Values from experiment

By experiment, one obtains for TiC (Fm-3m, Z = 4) a conventional cell volume of 81.18 Å³.